DFT results

When orthorhombic barium tantalum arsenide Ba2TaAs3 [Cmcm] (at 300 K) is calculated with r²SCAN+rVV10 (remark: metallic, and in good metals electrons carry most of the heat; the lattice part leaves out scattering by electrons, so may be too high), the lattice heat conductivity is 2.4 W/m-K, the lattice thermal conductivity κ_pure of isotopically pure material is 2.4 W/m-K, the phonon thermal conductivity κ_ph in grains of size 100 nm is 1.9 W/m-K, the lattice heat diffusivity is 1.7 mm²/s, the heat capacity at constant volume (C_v) is 1.41 MJ/(m³ K) and the heat-capacity-weighted anharmonic linewidth-to-frequency ratio in percent is 1.2.
When delafossite AgScO2 (at 300 K) is calculated with r²SCAN, the lattice heat conductivity is 24 W/m-K, the lattice thermal conductivity κ_pure of isotopically pure material is 24 W/m-K, the phonon thermal conductivity κ_ph in grains of size 100 nm is 15 W/m-K, the lattice heat diffusivity is 10 mm²/s, the heat capacity at constant volume (C_v) is 2.42 MJ/(m³ K) and the heat-capacity-weighted anharmonic linewidth-to-frequency ratio in percent is 3.6.
When orthorhombic Cu(O2)F [C222_1] (at 600 K) is calculated with r²SCAN+rVV10, the κ_ph ∥ a is 7.5 W/m-K, the lattice thermal conductivity along the b axis is 1.4 W/m-K and the κ_lat (c axis) is 4.0 W/m-K.
We ran r²SCAN+U on orthorhombic FeIn2TeO8 [Cmmm] (at 300 K) and found that its lattice heat conductivity is 12 W/m-K, its lattice thermal conductivity κ_pure of isotopically pure material is 12 W/m-K, its phonon thermal conductivity κ_ph in grains of size 100 nm is 8.3 W/m-K, its lattice heat diffusivity is 4.3 mm²/s, its heat capacity at constant volume (C_v) is 2.69 MJ/(m³ K) and its heat-capacity-weighted anharmonic linewidth-to-frequency ratio in percent is 2.0.
We ran r²SCAN on monoclinic lanthanum scandium indium oxide La2ScInO6 [P2_1/c] (at 300 K) and found that its κ_ph ∥ a is 4.2 W/m-K, its lattice thermal conductivity along the b axis is 3.7 W/m-K and its κ_lat (c axis) is 4.2 W/m-K.
We ran r²SCAN+rVV10 on trigonal barium magnesium bismuth antimonide BaMg2BiSb [P3m1] (at 300 K) and found that its lattice heat conductivity is 5.2 W/m-K, its lattice thermal conductivity κ_pure of isotopically pure material is 5.3 W/m-K, its phonon thermal conductivity κ_ph in grains of size 100 nm is 3.3 W/m-K, its lattice heat diffusivity is 4.3 mm²/s, its heat capacity at constant volume (C_v) is 1.21 MJ/(m³ K) and its heat-capacity-weighted anharmonic linewidth-to-frequency ratio in percent is 0.79.
When La2O2(SO4) [C2/c] (at 600 K) is calculated with r²SCAN, the κ_ph ∥ a is 1.3 W/m-K, the lattice thermal conductivity along the b axis is 2.2 W/m-K and the κ_lat (c axis) is 2.2 W/m-K.
When monoclinic Rb2GeS3 [C2/m] (at 300 K) is calculated with r²SCAN+rVV10, the κ_ph ∥ a is 0.59 W/m-K, the lattice thermal conductivity along the b axis is 0.88 W/m-K and the κ_lat (c axis) is 0.54 W/m-K.
We ran r²SCAN on monoclinic lanthanum gadolinium oxide La15GdO24 [C2] (at 300 K) and found that its lattice heat conductivity is 6.1 W/m-K, its lattice thermal conductivity κ_pure of isotopically pure material is 6.1 W/m-K, its phonon thermal conductivity κ_ph in grains of size 100 nm is 3.5 W/m-K, its lattice heat diffusivity is 3.1 mm²/s, its heat capacity at constant volume (C_v) is 1.97 MJ/(m³ K) and its heat-capacity-weighted anharmonic linewidth-to-frequency ratio in percent is 2.3.
We ran r²SCAN on tetragonal BaMnAsF [P4/nmm] (at 600 K) and found that its κ_ph ∥ a is 3.4 W/m-K, its lattice thermal conductivity along the b axis is 3.4 W/m-K and its κ_lat (c axis) is 2.0 W/m-K.
We ran r²SCAN+U on sarcopside-type Ni3(PO4)2 [P21/c] (at 600 K) and found that its κ_ph ∥ a is 3.6 W/m-K, its lattice thermal conductivity along the b axis is 5.0 W/m-K and its κ_lat (c axis) is 3.9 W/m-K.
When tetragonal barium strontium telluride BaSrTe4 [P4/nbm] (at 300 K) is calculated with r²SCAN+rVV10, the lattice heat conductivity is 1.5 W/m-K, the lattice thermal conductivity κ_pure of isotopically pure material is 1.5 W/m-K, the phonon thermal conductivity κ_ph in grains of size 100 nm is 1.2 W/m-K, the lattice heat diffusivity is 1.4 mm²/s, the heat capacity at constant volume (C_v) is 1.11 MJ/(m³ K) and the heat-capacity-weighted anharmonic linewidth-to-frequency ratio in percent is 2.5.
When monoclinic Cu3AsSe3S [Cm] (at 300 K) is calculated with r²SCAN, the κ_ph ∥ a is 3.9 W/m-K, the lattice thermal conductivity along the b axis is 4.1 W/m-K and the κ_lat (c axis) is 3.8 W/m-K.
When orthorhombic Nb4SiTe4 [Pbam] (at 300 K) is calculated with r²SCAN+rVV10 (remark: metallic, and in good metals electrons carry most of the heat; the lattice part leaves out scattering by electrons, so may be too high), the κ_ph ∥ a is 1.3 W/m-K, the lattice thermal conductivity along the b axis is 1.2 W/m-K and the κ_lat (c axis) is 20 W/m-K. In experiments on it, the thermal conductivity is 1.1 W/(m K) (polycrystal, 295 K, four-contact method).
We ran r²SCAN on tetragonal Zr2Pt2AlBi intermetallic [I-42d] (at 600 K) and found that its lattice heat conductivity is 4.8 W/m-K, its lattice thermal conductivity κ_pure of isotopically pure material is 4.8 W/m-K, its phonon thermal conductivity κ_ph in grains of size 100 nm is 2.8 W/m-K, its lattice heat diffusivity is 2.5 mm²/s, its heat capacity at constant volume (C_v) is 1.90 MJ/(m³ K) and its heat-capacity-weighted anharmonic linewidth-to-frequency ratio in percent is 1.4.
We ran r²SCAN+rVV10 on orthorhombic barium platinum selenide Ba3PtSe2 [Immm] (at 600 K) and found that its lattice heat conductivity is 1.7 W/m-K, its lattice thermal conductivity κ_pure of isotopically pure material is 1.7 W/m-K, its phonon thermal conductivity κ_ph in grains of size 100 nm is 1.4 W/m-K, its lattice heat diffusivity is 1.5 mm²/s, its heat capacity at constant volume (C_v) is 1.19 MJ/(m³ K) and its heat-capacity-weighted anharmonic linewidth-to-frequency ratio in percent is 3.4.